Simulation summary

Zr$_{6}$AuSn (Pm$\bar{3}$, No. 200); r2SCAN; lattice constant a 5.563 Å
chalcopyrite copper aluminium diselenide; r2SCAN; lattice constant a 5.595 Å; lattice constant c 11.05 Å; density 4.773 g/cm³; mean distance to the nearest neighbour 2.408 Å; vs experiment: a = 5.602, c = 10.944 Å, density 4.7 g/cm³ (chalcopyrite)
PbSnSeTe (Amm2); r²SCAN+rVV10; lattice constant a 4.477 Å; lattice constant b 4.401 Å; lattice constant c 12.21 Å; density 7.354 g/cm³; mean distance to the nearest neighbour 2.865 Å; shortest distance from Se to its first shell of neighbours 2.674 Å
HfZrNb$_{2}$N$_{4}$ (P$\bar{1}$, No. 2), oxygen replacing nitrogen ($\mathrm{O_{N}}$) (next to 1 Hf, 3 Nb and 2 Zr), on 1 of 16 sublattice sites; r2SCAN; lattice constant a 3.180 Å; lattice constant b 5.498 Å; lattice constant c 5.515 Å; change in volume per atom 0.284 %
TiNi4 (R-3m); r2SCAN; lattice constant a 2.545 Å; lattice constant c 30.85 Å; density 8.138 g/cm³; mean distance to the nearest neighbour 2.478 Å; mean distance from Ni to its 12 nearest neighbours 2.525 Å
Cr$_{2}$Ir (Fd$\bar{3}$m, No. 227); r2SCAN; lattice constant a 6.630 Å